PET-OMAD, Reuss's bound at 300 K (on a structure that the potential relaxed and DFT didn't) predicts that ZrTe (P-6m2) has a Reuss bulk modulus at 300 K from a machine-learning interatomic potential of 93 GPa.

r2SCAN+U gives orthorhombic LiTl₉Mn₃F₂₄ (No. 25) a crystal density of 6.55 g/cm3 and a decomposition energy ΔEd (compound minus competing phases) of 65 meV per atom.

r²SCAN gives tetragonal KAu₄Ga₄ (No. 97) a formation energy per atom of -0.34 eV/atom.

r²SCAN predicts that cubic TaRe (No. 221) has a formation energy per atom of -0.51 eV/atom.

r²SCAN predicts that tetragonal LiSr₂Mn₂Sb₄ (No. 99) has a crystal density of 5.44 g/cm3, an atomization energy per atom of 3.17 eV/atom and a density of states at the Fermi level of 0.347 per eV per atom.

r²SCAN gives TaNS (R-3m) a formation energy per atom of -1.23 eV/atom.

HSE06 gives MgWO4 (P-1) a theoretical lowest direct bandgap of 5.02 eV. When MgWO4 (wolframite, monoclinic, P2/c) is measured, the band gap is 4.06 eV.

HSE06@PBE predicts that orthorhombic Al₃PAsSb (No. 44) has a theoretical Eg of 1.71 eV.